DFT results

At the r2SCAN level, Mg3Pt2Cu (space group Cmmm) shows an energy above the hull (EAH) of 57 meV per atom, a crystal binding energy relative to isolated atoms of 4.02 eV atom⁻¹, a DOS at the Fermi level of 0.31 per eV per atom, an unrenormalised electronic heat capacity coefficient of 4.32 mJ/(mol K²), a D_calc of 9.45 g/cc and a ΔEf with SOC of -0.597 eV atom⁻¹. According to r2SCAN, CsVO3 (cesium metavanadate) (space group Pbcm) has an isochoric heat capacity CV at T = 50 K of 36.5 J/(mol K), an isochoric heat capacity CV at T = 100 K of 59.0 J/(mol K), an isochoric heat capacity CV at T = 200 K of 83.0 J/(mol K), an isochoric heat capacity CV at T = 298 K of 96.5 J/(mol K), an isochoric heat capacity CV at T = 600 K of 114.0 J/(mol K) and an isochoric heat capacity CV at T = 1000 K of 120.5 J/(mol K). Experimentally, Zr2Co (I4/mcm) has a Sommerfeld coefficient of 27.99 mJ/(mol K²) (at a low temperature, by calorimetry). According to PBEsol+DMFT, Zr2Co (space group I4/mcm) has a Sommerfeld coefficient γ of 9.156 mJ/(mol K²). Measurements on Am (P63/mmc) find a cohesive energy of 2.73 eV per atom (0 K), a Sommerfeld coefficient of 3 mJ/(mol K²) (approximate) and a density of 13.67 g/cm³ (α, 293 K). At the r2SCAN level, Am (americium) (space group P63/mmc) shows an energy above the hull (EAH) of 0.0 meV per atom, a crystal binding energy relative to isolated atoms of 2.29 eV atom⁻¹, a DOS at the Fermi level of 1.02 per eV per atom, an unrenormalised electronic heat capacity coefficient of 2.40 mJ/(mol K²) and a D_calc of 11.96 g/cc. According to r2SCAN, V6CoNi (space group Pm-3) has an energy above the hull (EAH) of 3 meV per atom, a crystal binding energy relative to isolated atoms of 4.84 eV atom⁻¹, a DOS at the Fermi level of 0.98 per eV per atom, an unrenormalised electronic heat capacity coefficient of 18.40 mJ/(mol K²) and a D_calc of 7.11 g/cc. According to r2SCAN, CsIO3 (cesium iodate) (space group Pmn21) has an isochoric heat capacity CV at T = 50 K of 45.0 J/(mol K), an isochoric heat capacity CV at T = 100 K of 69.5 J/(mol K), an isochoric heat capacity CV at T = 200 K of 91.0 J/(mol K), an isochoric heat capacity CV at T = 298 K of 102.5 J/(mol K), an isochoric heat capacity CV at T = 600 K of 117.0 J/(mol K) and an isochoric heat capacity CV at T = 1000 K of 121.5 J/(mol K). According to PBEsol+DMFT, ZrTiC2 (space group P-3m1) has a Sommerfeld coefficient γ of 1.568 mJ/(mol K²). At the r2SCAN+rVV10 level, Y6SbP2Te3 (space group C2/m) shows an energy above the hull (EAH) of 19 meV per atom, a crystal binding energy relative to isolated atoms of 5.34 eV atom⁻¹, a DOS at the Fermi level of 0.29 per eV per atom, an unrenormalised electronic heat capacity coefficient of 8.3 mJ/(mol K²), a D_calc of 5.65 g/cc and a ΔEf with SOC of -1.711 eV atom⁻¹.